1. rhombohedral NiCr3S6 in R-3: r2SCAN bulk modulus 70 GPa
2. monoclinic Tl2PuSbTe4 in P2/m: r2SCAN+rVV10 shifted to the HSE06 gap static refractive index n(0) 3.74, high-frequency dielectric constant ε_∞ 14.0, RI at 589 nm 5.09, optical anisotropy Δn in the long-wavelength limit 0.145, birefringence at 589 nm 0.441, direct absorption onset at α = 1 μm⁻¹ 1.56 eV
3. rock salt HgO in Fm-3m, 4 GPa: MS2 V/N 14.0 A^3/atom [lab value: HgO (Imm2) at ambient pressure: volume 16.13 Å³/atom (diffraction)]
4. zircon-type LuPO4, T = 300 K: r2SCAN median mean free path of heat-carrying phonons 84 nm, median group velocity of heat-carrying phonons 3.3 km/s, median phonon scattering time for heat-carrying modes 25 ps
5. monoclinic BaCdSb in C2/m: HSE06 calculated band gap 0.71 eV
6. rhombohedral PbBi6O12 in R-3: r2SCAN Bi magnetic moment 0.03 Bohr magnetons
7. rhombohedral ScCu4ZnAl2 in R-3m: r2SCAN electric field gradient (EFG) V_zz at scandium nuclei -1.77 ×10²¹ V/m², asymmetry parameter of the electric field gradient at Sc 0.00, magnitude of C_Q(Sc) 9.41 MHz, highest pure quadrupole resonance frequency of scandium 2.02 MHz, electric field gradient (EFG) V_zz at zinc nuclei 0.07 ×10²¹ V/m², asymmetry parameter of the electric field gradient at Zn 0.00
8. TaMo3Au2 in Amm2: PBEsol N(E) within ~0.4 eV of E_F 0.697 states/eV per atom, shear modulus (VRH average) 49.31 GPa, E_Hill 138.2 GPa, ω_max(Γ) of the simulation cell 231.2 1/cm, Voigt-Reuss-Hill Poisson ratio ν_VRH 0.402, speed of sound (longitudinal, polycrystalline) 4.501 km/s
9. alpha-CaH2, electrons: r2SCAN+SOC max. power factor/τ (T = 300 K) 15 ×10¹⁰ W/(m K² s), max. power factor/τ (T = 600 K) 40 ×10¹⁰ W/(m K² s), max. power factor/τ (T = 900 K) 68 ×10¹⁰ W/(m K² s)
10. rhombohedral ordered Mg0.6Zn0.4S in R-3m: r2SCAN lowest zone-center optical phonon frequency (negative if imaginary) 64.49 1/cm
11. 4H-SiC, (V_Si–V_C) defect complex: HSE06 (remark: another spin is within 0.1 eV) spin magnetic moment in the +1 charge state 1 Bohr magnetons, spin magnetic moment in the 0 charge state 2 Bohr magnetons
12. monoclinic PdP2S6 in C2: r2SCAN and r2SCAN+rVV10 maximum Pockels coefficient r_max 4.66 pm/V, largest product of the cubed refractive index and the Pockels coefficient 226 pm/V, maximum electro-optic figure of merit n³r/ε (ε along the field) 15.4 pm/V
13. BiAsO4 in P21/c: HSE06 static ε_r 39.1
14. La2RhS in Cmcm: r2SCAN+rVV10 absorptive part ε_2 of the interband dielectric function averaged from 800 to 2500 nm 26
15. tetragonal MnFe in P4/nmm: r2SCAN highest magnetic moment on any atom 3.45 Bohr magnetons, spontaneous magnetization 0.00 T, magnitude of the spin polarization at the Fermi level 0.00 %, energy change from FM to the most stable non-FM ordering -137 meV per magnetic atom
16. triclinic C14H28CoN2O16P4 in P-1: r2SCAN+rVV10 energy above the ground-state hull 74 meV/atom, atomisation energy per atom 4.68 eV per atom, volumetric mass density 1.84 g/cm³
17. hexagonal Na2Ba2BiSb in P-6m2: HSE06 calculated direct band gap 1.09 eV, calculated band gap including spin-orbit coupling 0.35 eV, calculated direct band gap with SOC 0.77 eV
18. cubic HgTe in F-43m: r2SCAN's bands fitted to HSE06's (with spin-orbit coupling) HSE06+SOC band gap of the bands used (negative for band overlap) 0.00 eV
19. tetragonal ErBi2O4Br in P4/mmm: r2SCAN (remark: 4f levels left out) energy above the ground-state hull 0.0 meV/atom, volumetric mass density 8.80 g/cm³, DFT+SOC formation energy -2.107 eV per atom
20. tetragonal Sr2Ag3Zn4Sn in P-4m2: r2SCAN V/N 22.1 A^3/atom
21. monoclinic RbBaScSi3O9 in P21/c, Zr_Sc center, defect formation energy minimized over growth conditions: r2SCAN with HSE06 band edges (remark: further charges may be stable) energy of formation for net charge +1 with the electron chemical potential at the VBM -4.12 eV
22. tetragonal Mg2SnSiAs4 in I-4, V_Sn center, defect formation energy minimized over growth conditions: r2SCAN+rVV10 with HSE06 band edges (remark: further charges may be stable) formation energy with the Fermi level at midgap 2.67 eV
23. SrAcZn2 in Fm-3m: r2SCAN L* 83, a* (CIELAB colour) 0.00, CIELAB b* (+ yellow, − blue) -9, CIELAB chroma 9
24. monoclinic BaRh4S8 in C2/m: r2SCAN shifted to the HSE06 gap static refractive index n(0) 3.48, high-frequency dielectric constant ε_∞ 12.1, RI at 589 nm 4.61, optical anisotropy Δn in the long-wavelength limit 0.109, birefringence at 589 nm 0.185, direct absorption onset at α = 1 μm⁻¹ 1.95 eV
25. gamma-Li3VO4: r2SCAN maximum phonon frequency 954 1/cm, frequency of the uppermost LO branch as q → 0 954 1/cm, centroid of the phonon DOS 426 1/cm, Θ_D from the first moment of the phonon DOS 818 K, largest phonon band gap 210 1/cm, vibrational energy at 0 K 79.3 meV/atom
26. trigonal MgHg2Se3 in P-3m1: SCAN+rVV10 V/N 22.5 A^3/atom
27. Sr9Cu2Zn4O14 in C2/m, holes: r2SCAN+SOC (remark: The holes are so heavy that they may hop rather than move in bands, which the calculation assumes) max. power factor/τ (T = 300 K) 2.2 ×10¹⁰ W/(m K² s), max. power factor/τ (T = 600 K) 2.6 ×10¹⁰ W/(m K² s), max. power factor/τ (T = 900 K) 3.1 ×10¹⁰ W/(m K² s)
28. rhombohedral C6H12PON3 in R3m: r2SCAN+SOC SOC-induced valence-band spin splitting 0.00 meV, SOC-induced conduction-band spin splitting 0.00 meV
29. monoclinic CaNb2O6 in C2/m: PBEsol bulk modulus 101 GPa
30. La2Ir3Sn5 in Cmc21: r2SCAN La 5d orbital occupancy per atom 2.3, occupied La 5d band centre relative to E_F -2.72 eV, La 4f orbital occupancy per atom 0.2, occupied La 4f band centre relative to E_F -1.74 eV, Ir 5d orbital occupancy per atom 8.1, occupied Ir 5d band centre relative to E_F -2.49 eV
31. triclinic LiCe2I6 in P-1: r2SCAN+rVV10 energy above the ground-state hull 48 meV/atom, atomisation energy per atom 3.64 eV per atom, volumetric mass density 4.80 g/cm³, DFT+SOC formation energy -1.504 eV per atom
32. monoclinic MnRu2 in C2/m: r2SCAN 44 component of the elastic stiffness tensor in Voigt notation 145 GPa, 55 component of the elastic stiffness tensor in Voigt notation 124 GPa, 66 component of the elastic stiffness tensor in Voigt notation 109 GPa, 15 component of the elastic stiffness tensor in Voigt notation -24.9 GPa, 25 component of the elastic stiffness tensor in Voigt notation 13.7 GPa, 35 component of the elastic stiffness tensor in Voigt notation 4.0 GPa